DFT results

Task: estimate the r2SCAN meta-GGA result for sodium iodate (space group #160) (remark: doubtful: two programs disagree under PBEsol).
Answer: lattice parameter c 8.576 angstrom

Task: estimate the r2SCAN meta-GGA result for nickel monoxide (space group #156) (remark: doubtful: two programs disagree under PBEsol).
Answer: lattice parameter c 13.28 angstrom

Task: estimate the r2SCAN meta-GGA result for scandium replacing titanium in titanium niobium germanide Ti<sub>2</sub>Nb<sub>3</sub>Ge<sub>3</sub> (space group #193) (substitution level 1/8) (remark: doubtful: the cells may differ in a second way, such as a distortion that only some of them made, so their differences needn't come from the stated change).
Answer: lattice parameter c 5.216 angstrom and change in average atomic volume 1.292 %

Q: What does r2SCAN meta-GGA give for the magnesium zinc oxide MgZnO<sub>2</sub> (space group #160) ((10-10) biaxial strain, ε = +1.2%)?
A: The lattice parameter c is 15.91 angstrom, the calculated density is 4.223 g cm⁻³, the ⟨d<sub>NN</sub>⟩ is 1.974 angstrom, the minimum first-shell coordination distance d<sub>min</sub> of O is 1.966 angstrom, the longest O bond length in the first coordination shell is 1.993 angstrom and the (10-10) out-of-plane strain is -1.237 %.

Q: What does r2SCAN meta-GGA give for iron thioindate (space group #82) ((110) biaxial strain, ε = -0.5%)?
A: The lattice parameter c is 10.94 angstrom, the calculated density is 4.046 g cm⁻³, the ⟨d<sub>NN</sub>⟩ is 2.375 angstrom, the minimum first-shell coordination distance d<sub>min</sub> of Fe is 2.332 angstrom, the longest Fe bond length in the first coordination shell is 2.335 angstrom and the (110) out-of-plane strain is 0.257 %.
Measurements on unstrained FeIn2S4 (indite, Fd-3m) find a density of 4.59 g/cm³ (given as specific gravity).

Q: What does r2SCAN meta-GGA give for the Ba-Ni-Al compound Ba<sub>2</sub>Ni<sub>2</sub>Al (space group #71) (remark: doubtful)?
A: The lattice parameter c is 9.894 angstrom.

Task: estimate the HSE06 hybrid DFT result for calcium squarate (space group #141) (ε_[100] = +1.6%, uniaxial).
Answer: lattice parameter c 10.22 angstrom, calculated density 2.026 g cm⁻³, ⟨d<sub>NN</sub>⟩ 1.367 angstrom, minimum first-shell coordination distance d<sub>min</sub> of C 1.203 angstrom, longest C bond length in the first coordination shell 1.256 angstrom and average lateral strain -0.194 %
As measured, unstrained CaC4O4 (SrADC type, tetragonal, I41/amd) has a = 6.878, c = 10.201 Å (300 K, X-ray diffraction).

Task: estimate the rev-vdW-DF2 result for lead tetrafluoride (space group #139) ((001) biaxial strain, ε = +1.5%) (remark: doubtful).
Answer: lattice parameter c 7.984 angstrom
When unstrained PbF4 (SnF4 type, I4/mmm) is measured, a = 4.247, c = 8.03 Å.

Q: What does r2SCAN meta-GGA give for tetragonal barium plumbate (space group #140) ((100) biaxial strain, ε = -1%)?
A: The lattice parameter c is 8.620 angstrom, the calculated density is 8.367 g cm⁻³, the ⟨d<sub>NN</sub>⟩ is 2.276 angstrom, the minimum first-shell coordination distance d<sub>min</sub> of Ba is 2.762 angstrom, the longest Ba bond length in the first coordination shell is 3.034 angstrom and the (100) out-of-plane strain is 0.868 %.
As measured, unstrained BaPbO3 (perovskite, Pm-3m) has a density of 8.3 g/cm³.